Computed values

Crystal	Symmetry	System	Method	Result	lab value
Nd2O3 (neodymium sesquioxide)	No. 167	(01-12) slab	r2SCAN	r2SCAN molecular adsorption energy of CH4 -0.21 eV	-
GaTeSe2	No. 6	-	r2SCAN+rVV10	CBM effective mass 0.41 m_e	-
ordered Ba0.25Sr0.75Te	No. 221	-	r2SCAN+rVV10	specific heat cv at 298 K 0.215 kJ/(kg K)	-
Ag2AuZn4	No. 65	-	r2SCAN	color coordinate L* 88; CIELAB a* 4; colour coordinate b* 7; chroma C* 8	-
Na2MgC2O6	R-3	B substituting for C, 1 in 8	r2SCAN	lattice parameter along the a axis 4.940 Å; cell parameter along the c axis 16.19 Å; avg. dopant–NN distance (3 neighbors) 1.355 Å; relative change in mean atomic volume 0.781 %	-
SrCaLa2Se4	No. 10	-	r2SCAN+rVV10	elastic stiffness constant C46 21.5 GPa	-
Rh2ZnIn	Fm-3m	-	r2SCAN	absorption cross section per unit volume of a small sphere in water from 400 to 700 nm 18 μm²/μm³; absorption cross section per unit volume of a small sphere in water from 700 to 1350 nm 7.2 μm²/μm³	-
Zr4VMn6Si	No. 164	-	r2SCAN	shear modulus 76 GPa; Young's modulus E 179 GPa	-
ordered Mg0.5Cd0.5Se	No. 160	antisite Cd on the Se sublattice (Cd_Se), site 3a at 0 0 0.88	r2SCAN+rVV10 with HSE06 band edges	ZPL energy for hole capture by the +1 charge state 1.42 eV; relaxation energy for hole capture in charge state +1 0.66 eV; avg. phonon energy (h⁺ capture at q = +1) 13 meV; lower bound on the Huang–Rhys factor S for hole capture in charge state +1 52.8; classical barrier ΔEb for non-radiative hole capture in the +1 charge state 0.22 eV; emission peak energy for radiative hole capture in charge state +1 0.76 eV	-
BaPr2NiO5	Immm	-	r2SCAN+U	average on-site IFC (Ba) 65 N/m; average on-site IFC (Pr) 244 N/m; average on-site IFC (Ni) 209 N/m; average on-site IFC (O) 134 N/m	-
quadruple perovskite Cu3CdFe4O12	-	-	r2SCAN+U	reflectance at 450 nm 30 %; reflectance at 550 nm 25 %; reflectance at 633 nm 28 %; reflectance at 650 nm 29 %	-
α-tetraphosphorus trisulfide	No. 62	-	vdW-DF2	mean atomic volume 27.8 Å³ per atom	volume 24.29 Å³/atom (diffraction)